Simulation summary

Q: What does DFT-PBEsol give for PuSi2 (Cmmm)?
A: The volume is 17.7 Å³/atom.
Experiment gives PuSi2 (I41/amd) a volume of 17.99 Å³/atom (diffraction).

Task: estimate the DFT-r2SCAN result for Hf₃PbN (Cmcm).
Answer: volume 18.5 Å³/atom

Q: What does PET-OMAD-S (machine-learned potential) give for MgAlGaSe₄ (P222) (superlattice with 3/3 periodicity)?
A: The volume is 24.8 Å³/atom.

Q: What does DFT-PBEsol give for Ir (Cmcm)?
A: The volume is 14.1 Å³/atom.
When Ir (Fm-3m) is measured, the volume is 14.15 Å³/atom (diffraction).

Task: estimate the r2SCAN+D3(BJ) result for HfSeTe (P3m1).
Answer: volume 28.0 Å³/atom

Task: estimate the DFT-PBEsol result for ScAuPd4 (F-43m).
Answer: volume 16.2 Å³/atom

Q: What does DFT-r2SCAN give for MgTcF6 (P-31c)?
A: The volume is 12.4 Å³/atom.

Q: What does DFT-r2SCAN give for BaLa₃ (P4/mmm)?
A: The volume is 41.8 Å³/atom.

Q: What does DFT-PBEsol give for Ba₂Pd (I4/mmm)?
A: The volume is 37.3 Å³/atom.

Q: What does OFR2 give for VCr₃ (Fm3̄m)?
A: The volume is 11.6 Å³/atom.

Q: What does r2SCAN+rVV10 give for LaRuBiO6 (P312)?
A: The volume is 14.5 Å³/atom.

Task: estimate the PET-OMat-S+D3(BJ) (machine-learned potential) result for CsKSn2As2 (P3m1).
Answer: volume 33.2 Å³/atom

Task: estimate the DFT-r2SCAN result for alpha-spodumene (LiAlSi₂O₆).
Answer: volume 9.7 Å³/atom
Experiment gives it a volume of 9.73 Å³/atom (293 K, diffraction).

Task: estimate the DFT-r2SCAN result for Ni3InC (Pm-3m).
Answer: volume 11.3 Å³/atom

Task: estimate the DFT-r2SCAN result for La₃Rh₂Au₂Ge₄ (Immm).
Answer: volume 21.4 Å³/atom

Q: What does BEEF-vdW give for Hf₂SSeTe₂ (Pmm2)?
A: The volume is 29.6 Å³/atom.

Q: What does DFT-PBEsol give for FeS (P6₃/mmc)?
A: The volume is 11.7 Å³/atom.
Measurements on FeS (P-62c) find a volume of 15.10 Å³/atom (diffraction).

Q: What does r2SCAN+U give for Ca₄NiO₅ (Pmma)?
A: The volume is 12.7 Å³/atom.

Q: What does DFT-r2SCAN give for La₄Pd₃Pb₄ (R3)?
A: The volume is 28.3 Å³/atom.

Task: estimate the DFT-r2SCAN result for Cd3Zn2TeSe4 (C2).
Answer: volume 27.3 Å³/atom

Task: estimate the GFN1-xTB (tight binding) result for Si₃C (C2/m) ((001) plane strained biaxially by -0.75%).
Answer: volume 16.2 Å³/atom

Q: What does DFT-r2SCAN give for Ru₂NbSn (I4/mmm)?
A: The volume is 16.0 Å³/atom.

Task: estimate the DFT-r2SCAN result for W₆Mo₅Fe (P1̄).
Answer: volume 15.5 Å³/atom

Q: What does r2SCAN+rVV10 give for Cu₂ZnO₂ (P2₁2₁2₁)?
A: The volume is 12.4 Å³/atom.